Calculated properties

Calculations on La4Ir2Te in No. 166 with r²SCAN+rVV10 yield a monolayer thickness between outermost atomic centers of 10.50 Å, a layer strain upon isolation from the bulk of 0.0 %, an interlayer spacing in the crystal of 13.93 Å and a nearest atom-pair distance across the interlayer gap of 4.21 Å. With r²SCAN+rVV10, we obtain for Cs4AuI2Br in P2/m an E_above_hull of 63 meV atom⁻¹, an atomization energy per atom of 2.85 eV per atom, a volumetric mass density of 4.31 g/cm^3 and an energy of formation including the spin-orbit interaction of -1.410 eV per atom. Calculations on AgInS2O8 in No. 12 with GGA-PBEsol yield a theoretical direct band gap of 2.372 eV. With r²SCAN, we obtain for RhPd3Pt4 in No. 71 a plasma energy ħω_p of 7.22 eV, a root mean square (RMS) electron velocity on the Fermi surface of 4.95 ×10⁵ m/s, an interconnect figure of merit ρλ of 5.18 ×10⁻¹⁶ Ω m², a plasma frequency along the direction where it is lowest of 5.90 eV, a highest plasma frequency ω_p in any direction of 8.03 eV and an electrical resistivity times electron mean free path (ρ·λ) for transport along the best axis of 4.12 ×10⁻¹⁶ Ω m². Calculations on KMnCl4 in No. 15 with r²SCAN+U+rVV10 yield an electron band mass of 9.70 m_0. With r²SCAN+U shifted to the HSE06 gap, we obtain for iron(III) metaphosphate in No. 2 a n (λ = 589 nm, E at 19° to b) of 1.67, a refractive index at 589 nm for light polarized at 42° to a of 1.70 and a refractive index at 589 nm for light polarized at 54° to a of 1.77. Calculations on SnTaV3O12 in No. 161 with r²SCAN (remark: signs depend on the cell's orientation) yield a Pockels coefficient r33 of 8.01 pm/V, a Pockels coefficient r51 of 4.63 pm/V, a Pockels coefficient r13 of 4.22 pm/V and a Pockels coefficient r22 of 0.78 pm/V. With GGA-PBEsol, we obtain for NbMo2CrO6 in No. 146 (remark: doubtful) a lowest zone-center optical phonon frequency (negative if imaginary) of 175.1 cm⁻¹. Calculations on Y3PdZn8 in No. 160 with r²SCAN yield a bare conduction-electron plasma energy E_p of 3.51 eV, a minimum unscreened plasma energy over polarizations of 3.21 eV, a lowest plasmon energy of 13.38 eV, a localized surface plasmon resonance quality factor −ε_1/ε_2 at 633 nm of 0.32, a solar-weighted absorptance of an optically thick sample of 38 % and a daylight transmission at 10 nm thickness of 27 %. With r²SCAN, we obtain for CuIn2GaO5 in No. 187 an average volume per atom of 12.5 A^3/atom. Calculations on Y2PtSn6 in No. 65 with r²SCAN yield a K_0 of 70 GPa. Calculations on ZrOsAs in No. 189 with r²SCAN yield an average volume per atom of 16.5 A^3/atom. With HSE06, we obtain for RaVS3 in Cmc21 a theoretical energy gap of 1.95 eV. Calculations on Cs2YAgAt6 in No. 225 with r²SCAN+rVV10 yield a shortest Ag–At bond length of 3.05 Å, a shortest Y–At bond length of 3.09 Å and a shortest Cs–At bond length of 4.34 Å. Calculations on Mn3O(PO4)3 in P21/m with r²SCAN yield a magnetic moment of 0.00 μB/atom. With r²SCAN, we obtain for B1 silver chloride an ε_inf of 4.52, an ε_ion of 6.45, a refractive index n of 2.13, a birefringence of 0.000, an electronic zero-frequency reflectivity R(0) of 0.130 and an electronic polarisability of 5.50 Å³ per formula unit. When it is measured, the electronic permittivity is 3.97 and the refractive index is 2. Calculations on MnCuIn2 in No. 123 with GGA-PBEsol yield a density of states within about 0.4 eV of the Fermi energy of 0.443 states/eV per atom, a spin polarization around the Fermi energy of -30.31 %, a G_VRH of 37.28 GPa, an E_VRH of 99.10 GPa, a C11 of 150.5 GPa and a C12 of 58.95 GPa. Calculations on Sr6Sn2O in No. 14 with r²SCAN yield a DOS effective mass m_d* of the conduction band of 0.37 m_0, a conduction-band effective DOS at room temperature of 5.7e+18 cm⁻³, a gap to the next-higher conduction band of 0.00 eV, a hole effective mass of 2.8 m_0, a hole density-of-states effective mass of 5.3 m_0 and a N_V (300 K) of 3e+20 cm⁻³. Calculations on the La2Pd2O5(100)/SrZnO2(001) heterojunction with r²SCAN+rVV10 with HSE06 band edges yield a valence band offset E_v(La2Pd2O5) − E_v(SrZnO2) of 0.865 eV and a conduction band offset E_c(La2Pd2O5) − E_c(SrZnO2) of -0.129 eV. With HSE06, we obtain for the (111) face of K2VBr6 in No. 225 (5.9 Å thick) (remark: doubtful) a surface electron affinity (EA) of 5.22 eV. With r²SCAN with HSE06 band edges, we obtain for a substitutional Li impurity at the Ca site in perovskite calcium hafnium sulfide (optimal growth conditions for forming the defect) (remark: further charges may be stable) an energy of defect formation with the Fermi level at the gap centre of 0.55 eV. Calculations on CsRbAu2F8 in Imm2 with PET-MAD-S 1.6 (machine-learned potential) yield an E_f of -1.97 eV per atom. With r²SCAN+rVV10 with HSE06 band edges, we obtain for P63/m Ba4Ta2O9(10-10) on Fm-3m ScN(100) a valence band offset E_v(Ba4Ta2O9) − E_v(ScN) of -2.15 eV and a conduction band offset E_c(Ba4Ta2O9) − E_c(ScN) of 2.53 eV. Calculations on Fd-3m La2Hf2O7(110) on I-42d CuAlSe2(110) with r²SCAN+rVV10 yield a work of interfacial separation of 0.877 J m⁻², a closest atomic contact across the interface of 1.74 Å and a potential step due to the interface dipole of -1.55 eV. Calculations on LaY3In2 in Pmc21 with r²SCAN yield a mean atoms-in-molecules (AIM) basin volume for La of 28.5 Å3, a mean atoms-in-molecules (AIM) basin volume for Y of 20.7 Å3 and a mean atoms-in-molecules (AIM) basin volume for In of 43.3 Å3. Calculations on Ba7Ru4O15Cl2 in No. 166 with r²SCAN yield a bulk/shear modulus ratio of 2.40, a longitudinal wave velocity of 4.41 km/s, a transverse sound velocity of 2.28 km/s, a mean sound velocity v_m of 2.56 km/s, a Debye temperature of 290 K and a κ_ph,min of 0.73 W m-1 K-1. Calculations on Pr3Si2O7Cl3 in No. 4 with HSE06 (remark: 4f levels left out) yield a theoretical minimum vertical gap between the valence and conduction bands of 6.41 eV. Calculations on Co2N in Pn-3m with r²SCAN yield a G of 18 GPa and a Young's modulus E of 52 GPa. Calculations on NaCl-type calcium telluride with GW (G0W0@r²SCAN) yield a theoretical energy gap of 3.19 eV. In experiments on it, the optical gap is 4.1 eV. Calculations on C9H7N3OS in No. 2 with LC-ωPBE yield a theoretical energy gap of 8.90 eV. Calculations on SrAs2 in No. 14 with r²SCAN+rVV10 yield a magnetic moment of 0.00 μB/atom. With PET-OMat-S (machine-learned potential), we obtain for TiNb2Ga in No. 123 a lowest zone-center optical phonon frequency (negative if imaginary) of 150.5 cm⁻¹.